Computed values

IrRuBa2Ge2 (space group P-4m2, no. 115) | r²SCAN+rVV10 | Ba 5p orbital occupancy per atom: 5.9 | centre of gravity of the occupied Ba 5p states with respect to the Fermi energy: -14.03 eV | Ru 4d orbital occupancy per atom: 7.6 | centre of gravity of the occupied Ru 4d states with respect to the Fermi energy: -2.19 eV | Ir 5d orbital occupancy per atom: 8.2 | centre of gravity of the occupied Ir 5d states with respect to the Fermi energy: -2.97 eV
sulvanite (VCu3S4) | LDA (remark: the highest polar mode's) | TO phonon frequency at Γ: 460 cm-1
LaIrGeN (space group P4/nmm) | r²SCAN | V_zz(La): -16.9 ×10²¹ V/m² | La-site field-gradient asymmetry parameter: 0.00 | magnitude of the La quadrupole coupling constant: 84.2 MHz | highest zero-field quadrupole resonance frequency of the La nuclei: 18.0 MHz | Ge-site field-gradient asymmetry parameter: 0.00
ZrPbK2Te4 (space group P2/m, no. 10) | r²SCAN+rVV10 | average atomic basin volume of potassium from Bader analysis: 22.6 Å^3 | average atomic basin volume of lead from Bader analysis: 26.7 Å^3 | average atomic basin volume of zirconium from Bader analysis: 15.9 Å^3 | average atomic basin volume of tellurium from Bader analysis: 47.4 Å^3
Hg(NH2)Cl (ammoniated mercury) (space group Pmma, no. 51) | r²SCAN+rVV10 | magnetic moment: 0.00 μB per atom
Ni2Zr3Hf (space group Fmm2, no. 42) | r²SCAN | elastic stiffness constant C11: 173 GPa | elastic stiffness constant C12: 82.2 GPa | elastic stiffness constant C13: 97.9 GPa | elastic stiffness constant C22: 187 GPa | elastic stiffness constant C23: 135 GPa | elastic stiffness constant C33: 166 GPa
HfO2(001) [P4_2/nmc] with a NbB(010) [Cmcm] overlayer | r²SCAN+rVV10 (remark: this method failed a lab check: work of separation) | work of separation (WoS): 2.58 J m⁻²
SrAl2Zn2Ga2 (space group R-3m) | PET-OMat-S (machine-learned potential) | frequency of the lowest Γ-point optical mode (negative values denote imaginary frequencies): 60.16 cm-1
ZrNb2Ga (space group Cmcm) | r²SCAN | width of the photon-energy range with hyperbolic dispersion: 0.00 eV | interband ε_2 averaged over 800–2500 nm: 48
bixbyite In2O3 (space group Ia-3), interstitial F next to interstitial F | PBE0 (remark: F_i–F_i(+1) can rearrange into a lower defect; F_i–F_i(0) can rearrange into a lower defect; F_i–F_i can rearrange into a lower defect) | (0/+1) charge transition level above the VBM: 0.61 eV
LaAgOS (lanthanum silver oxysulfide) (space group Pcca, no. 54) | r²SCAN | E(VB) − E(VB−1): 0.04 eV
Pd3P2S8 (palladium thiophosphate) (space group P-3m1, no. 164) | r²SCAN | volume per atom: 24.3 Å3/atom [measured: volume 22.54 Å³/atom (diffraction)]